DFT results

crystal; symmetry; case; functional; remark; result; observed
Rb3HCl2; -; (11-20)-oriented slab, thickness ≈ 9 Å, indexed as {110} in the underlying cubic cell; GAM; -; ionization energy 3.74 eV; -
orthorhombic Ni3PtZn4; Pmmm; -; r2SCAN; -; formation energy -0.34 eV per atom; -
tetragonal Mg3TaIr4; P4/mmm; -; r2SCAN; -; "reflectance (450 nm) 51 %; reflectance (550 nm) 56 %; reflectance (633 nm) 50 %; reflectance (650 nm) 50 %"; -
tetragonal SrPdZnAl2; I4mm; -; HSEsol; -; lowest optical phonon at the zone centre (negative if imaginary) 100.7 cm⁻¹; -
monoclinic NaSr2AlP3; C2/m; -; r²SCAN + SOC; -; "valence spin splitting 0.00 meV; valence spin splitting coefficient α 0.00 eV Å; conduction spin splitting 0.00 meV; conduction spin splitting coefficient α 0.00 eV Å"; -
monoclinic Al4GeO8; C2/m; -; r2SCAN; -; theoretical band gap 4.80 eV; -
hexagonal Ca3BN3; P6_3/m; -; HSE06; -; "theoretical least direct gap 2.30 eV; theoretical band gap with spin-orbit coupling 2.30 eV"; -
rhombohedral Bi6AtO12; R-3; -; r²SCAN+rVV10; -; "mean Bader basin volume (Bi) 18.8 Å³; mean Bader basin volume (At) 13.3 Å³; mean Bader basin volume (O) 14.7 Å³"; -
SrNiIn; Pnma; -; r2SCAN; -; "plasma frequency 3.38 eV; rms Fermi velocity 4.11 ×10⁵ m/s; resistivity times mean free path 18.8 ×10⁻¹⁶ Ω m²; lowest plasma frequency 2.56 eV; highest plasma frequency 4.33 eV; resistivity times mean free path along best axis 11.6 ×10⁻¹⁶ Ω m²"; -
hexagonal chromium gallium carbide (Cr2GaC); P6_3/mmc; double counting: fixed, bands: pbesol, kelvin: 600; PBEsol+DMFT at 600 K with a fixed double counting; -; magnetic ions' share of the states at the poorer edge of the gap by DMFT, taken as 0 if there is no gap or a wide band sets it 0.00 %; -
monoclinic Ti6CN5; C2/m; -; r2SCAN; -; phonon-limited resistivity at 300 K 19.9 μΩ cm; -
trigonal SrZnGaSi5As2; P-3m1; -; HSE06; -; theoretical band gap 0.97 eV; -
AgZrZnSn; Pmmm; -; PET-MAD-S 1.6 (machine-learned potential); without LO-TO splitting; highest zone-center phonon 226 cm⁻¹; -
MoPt2; Immm; +1.6% biaxial strain in the (100) plane; r²SCAN+SOC; -; volume 15.4 Å³ per atom; unstrained MoPt2 (Immm): volume 15.06 Å³/atom (diffraction)
monoclinic NiIn3Sn; C2/m; -; r2SCAN; -; "reflectance (450 nm) 71 %; reflectance (550 nm) 71 %; reflectance (633 nm) 73 %; reflectance (650 nm) 74 %"; -
monoclinic IGZO (InGaZnO4); P2/m; complex formed by silicon replacing gallium and tin replacing gallium, ordered mixed crystal; r2SCAN; at or just beyond a band edge in HSE06; transition level above valence band (+2/0) 2.06 eV; -
SmH2; Fm-3m; -; r2SCAN; -; "colour CIELAB (L*) 55; colour CIELAB (a*) -6; colour CIELAB (b*) -9; colour CIELAB (C*) 11"; -
CrPo2; Pnnm; -; HSE06; -; theoretical band gap 0.00 eV; -
orthorhombic Y3TcO7; C222_1; -; HSE06; -; theoretical least direct gap 1.99 eV; -
Li2Ti3Pt2CuAl3; Imm2; -; B3LYP; -; "theoretical band gap with spin-orbit coupling 1.14 eV; energy above competing phases 50 meV/atom"; -
BaNb2O6; Pmma; -; r2SCAN; -; density 5.48 g/cm³; BaNb2O6 (orthorhombic): density 5.44 g/cm³ (298 K)
trigonal LaGaTeO6; P-31c; electron transport; HSE06 + SOC; -; "highest power factor over relaxation time (300 K) 2.8 ×10¹⁰ W/(m K² s); highest power factor over relaxation time (600 K) 8.3 ×10¹⁰ W/(m K² s); highest power factor over relaxation time (900 K) 14 ×10¹⁰ W/(m K² s)"; -
CrFeCo6; P-6m2; -; r2SCAN; -; "site moments (Cr) -2.87 μB; site moments (Fe) 2.91 μB"; -
hexagonal WNi7; P-6m2; -1.5% [1-100] uniaxial strain; PBEsol+DMFT; -; "largest lasting moment of a d shell in the paramagnet 0.293 μB; largest instantaneous moment of a d shell 1.044 μB; mass enhancement of the quasiparticles 1.631"; -
triclinic iridium disulfide (IrS2); P-1; -; r2SCAN; -; bulk modulus 46 GPa; -
trigonal CsNaPaCl6; P-31c; -; r²SCAN+rVV10; -; "mean Bader basin volume (Cs) 39.3 Å³; mean Bader basin volume (Na) 9.1 Å³; mean Bader basin volume (Pa) 19.7 Å³; mean Bader basin volume (Cl) 36.4 Å³"; -
orthorhombic HfTi5Ga6 (001) surface; Immm; film thickness 11.9 Å; HSE06; doubtful: it includes the strain energy of another functional's geometry; surface energy 1.73 J/m²; -
Hf7Sb2As2; Imm2; -; r2SCAN; -; "colour CIELAB (L*) 75; colour CIELAB (a*) 2; colour CIELAB (b*) 3; colour CIELAB (C*) 4"; -
P-6m2 WC(11-20) on P-31m CaSb2O6(10-11); -; -; r²SCAN+rVV10; this method failed a lab check: work of separation; work of separation 2.53 J/m²; -
zircon-type YAsO4; I41/amd; Zr on Y's site; r²SCAN with HSE06 band edges; -; "unpaired electrons (charge +1) 0.00; unpaired electrons (charge 0) 1; unpaired electrons (charge -1) 0.00"; -
tetragonal tritin tetroxide (Sn3O4); P4_2/mbc; oxygen-site vacancy, 8g site at (0.33, 0.83, 0.25); r²SCAN with HSE06 band edges; -; "zero phonon line (electron capture at charge +1) 1.69 eV; relaxation energy (electron capture at charge +1) 0.79 eV; mean phonon energy (electron capture at charge +1) 35 meV; lower bound on the Huang Rhys factor (electron capture at charge +1) 23.0; classical barrier to nonradiative capture (electron capture at charge +1) 0.25 eV; emission peak if radiative (electron capture at charge +1) 0.89 eV"; -
cubic Si3As4; P-43m; -; HSE06; -; theoretical band gap 0.93 eV; -